Computed values

Sc2Mn2Fe15 [R-3m]
functional: DFT (r2SCAN)
calculated band gap: 0.0 eV

ZnSbAsO6 [No. 163]
functional: hybrid DFT (HSE06)
calculated band gap: 3.8 eV

Sr3Ga2As4 [C2/c]
functional: hybrid DFT (HSE06)
calculated band gap: 1.4 eV

Fr2NpO4 [No. 139]
functional: r2SCAN+U
calculated band gap: 2.1 eV

MgZn4S4Te [No. 160], (11-20) surface plane, 7.9 Å thick
functional: hybrid DFT (HSE06)
calculated band gap: 2.9 eV

MnCo5 [P4/mmm], (110) surface, 5.2 Å film
functional: DFT (PBEsol)
calculated band gap: 0.0 eV

La3Sb2Te [No. 164], at the lattice parameters of Y3Sb2Te
functional: DFT (r2SCAN)
calculated band gap: 0.0 eV

CeInNSe2 [No. 166]
functional: hybrid DFT (HSE06)
calculated band gap: 1.9 eV

TaVN2 [No. 150]
functional: DFT (PBEsol)
calculated band gap: 0.0 eV

Mg2Cd2S3Se [Cm], (010) surface, 4.1 Å film
functional: DFT (LDA)
calculated band gap: 2.7 eV

La2SbS5 [P-1]
functional: DFT (r2SCAN)
calculated band gap: 0.0 eV

Sr2LaHfO6 [No. 12]
functional: HSEsol
remark: doubtful: a missing or small moment may come from starting with too little spin, or none
calculated band gap: 0.0 eV

HfZr2Fe4As4 [No. 6]
functional: DFT (r2SCAN)
calculated band gap: 0.0 eV

MgCu2P4 [No. 70]
functional: hybrid DFT (HSE06)
calculated band gap: 0.7 eV

Li2CrW2O8 [No. 2]
functional: r2SCAN+U
calculated band gap: 1.0 eV

PtAg, film with its surfaces parallel to the (110) planes, ≈8-Å-thick layer, film plane {100} in the underlying cubic frame, outermost Ag exchanged for Cu
functional: hybrid DFT (HSE06)
calculated band gap: 0.0 eV

beta-triniobium octabromide
functional: r2SCAN0
calculated band gap: 2.2 eV
expt.: optical gap = 0.37 eV (layer-dimerized low-temperature phase, single crystal, FTIR transmission spectroscopy)

AgZn2BO4 [I-42m]
functional: TPSS
calculated band gap: 0.4 eV

BaSrYBiO6 [No. 86]
functional: DFT (r2SCAN)
calculated band gap: 2.8 eV

CsCdBiBr6 [No. 163]
functional: DD-RSH-CAM
calculated band gap: 5.6 eV

H2VO3 [No. 15], ferromagnetic
functional: DFT (LDA)
calculated band gap: 0.0 eV

Mg2Cd5STe6 [R3m], +2.4% biaxial strain in the (0001) plane, other dimensions held
functional: r2SCAN+SOC
calculated band gap: 0.6 eV

Am2AlH7 [No. 15]
functional: hybrid DFT (HSE06)
calculated band gap: 0.8 eV

SrLa2S2F4 [I4/mmm], +1% biaxial strain in the (001) plane, other dimensions held
functional: hybrid DFT (HSE06)
calculated band gap: 2.8 eV

SrCaO2 [I41/amd], +3% uniaxial strain along [110]
functional: TASK
calculated band gap: 5.0 eV

ErCo6Ge6 [No. 191]
functional: DFT (r2SCAN)
remark: 4f levels left out
calculated band gap: 0.0 eV

Mg2Al2Se4S [No. 164]
functional: hybrid DFT (HSE06)
calculated band gap: 2.4 eV

BiTiSbO6 [P312]
functional: hybrid DFT (HSE06)
calculated band gap: 3.1 eV

MnInBr2F [No. 123]
functional: hybrid DFT (HSE06)
calculated band gap: 1.7 eV

RbK4AuP2 [No. 194]
functional: hybrid DFT (HSE06)
calculated band gap: 1.2 eV

CsCuS6 [No. 2], r2SCAN+rVV10 optimized structure
functional: HSE06 with spin-orbit coupling
calculated band gap: 1.9 eV
expt.: band gap = 2.2 eV

CaCu2GaS4 [No. 121]
functional: hybrid DFT (HSE06)
calculated band gap: 0.0 eV